Simulation summary

At the HSE06 level, TaVRh6 (space group No. 123) shows an electronic density of states near the Fermi level (within about 0.4 eV) of 0.389 states/eV per atom.
At the r2SCAN+rVV10 level, NbGa3 (001)/bcc W (110) shows an interfacial work of separation of 4.77 J/m^2, a minimum distance across the interface d_min of 2.58 Å and a contact potential difference of -0.573 eV.
At the HSE06 level, Al3In2P4Sb (space group No. 1) shows a calculated VBM–CBM gap of 2.12 eV.
According to r2SCAN + spin-orbit coupling, C6H6N2O3 (space group No. 2) has a spin-splitting energy ΔE (VB) of 0.00 meV, a spin-splitting parameter α of the valence band of 0.00 eV Å, a spin-orbit-induced spin splitting in the conduction band of 0.00 meV and a spin-splitting coefficient αCB of 0.00 eV Å.
At the PBEsol+DMFT level, Pd3In (space group No. 221) shows a max. long-lived d moment (PM state) of 0.032 Bohr magnetons, a maximum equal-time d-shell moment of 0.672 Bohr magnetons and a QP mass enhancement of 1.052.
At the r2SCAN-L level, Nb3Rh (space group Pm-3n) shows a calculated VBM–CBM gap of 0.00 eV. In experiments on Nb3Rh (Pm-3n), the band gap is 0 eV (a metal, no gap).
At the LDA level, cubic Laves phase HfNi2 shows an E_f of -0.52 eV per atom.
At the HSE06 level, the (010) surface of Sc6NiZn5 (space group Cmmm) (20.8 Å film) (remark: doubtful: it includes the strain energy of another functional's geometry) shows a γ_surf of 1.46 J/m^2.
According to HSE06 + spin-orbit coupling, electrons in the conduction band of Ba2HfTiO6 (space group No. 99) has a maximum S²σ/τ at 300 K of 6.0 ×10¹⁰ W/(m K² s), a maximum S²σ/τ at 600 K of 21 ×10¹⁰ W/(m K² s) and a maximum S²σ/τ at 900 K of 45 ×10¹⁰ W/(m K² s).
At the r2SCAN+rVV10 level, Cu3Au (111) on top of fluorite-structured ThO2 (111) shows an interfacial distance of 2.29 Å.
At the HSE06 + spin-orbit coupling level, holes in the valence band of CaSc2Se4 (space group No. 10) shows a Seebeck coefficient α for a doping density of 1e+18/cm³ at 900 K of 591 μV K⁻¹, a Seebeck coefficient α for a doping density of 1e+19/cm³ at 900 K of 395 μV K⁻¹, a Seebeck coefficient α for a doping density of 1e+20/cm³ at 900 K of 216 μV K⁻¹ and a Seebeck coefficient α for a doping density of 1e+21/cm³ at 900 K of 91 μV K⁻¹.
At the PET-OMat-S (machine-learned potential) level, FeCuO3 (space group No. 148) shows a K0 of 175 GPa.
At the r2SCAN with HSE06's shift level, amorphous Si52Ba30B18 oxide (remark: a learned potential made the glass) shows a calculated Tauc band gap of 6.312 eV and a refractive index n at λ = 633 nm of 1.602.
According to r2SCAN, GaCr(BO3)2 (space group No. 148) has a shear modulus G of 123 GPa and an E of 309 GPa.
According to r2SCAN+rVV10, a-HfO2-Al2O3-ZrO2-TiO2 (19.8 mol% ZrO2, 9.9 mol% Al2O3 and 5.5 mol% TiO2, balance HfO2) (remark: a learned potential made the glass) has a harmonic specific heat at 500 K of 0.402 J g⁻¹ K⁻¹ and a harmonic specific heat at 600 K of 0.417 J g⁻¹ K⁻¹.
At the r2SCAN level, Y2Ni4IrAs3 (space group No. 115) shows a calculated band gap with SOC of 0.00 eV.